| Crystal | Symmetry | System | Theory | Result | measured |
|---|---|---|---|---|---|
| SrTaF7 | P2_1/m | O_F center, 4f site at (0.19, 0.08, 0.64), at the chemical potential limit giving the lowest defect formation energy | r²SCAN with HSE06 band edges | formation energy with Fermi level in mid gap 1.75 eV | - |
| ytterbium oxide | Ia-3 | - | r2SCAN | volume 14 Å³/atom | volume 14.18 Å³/atom (diffraction) |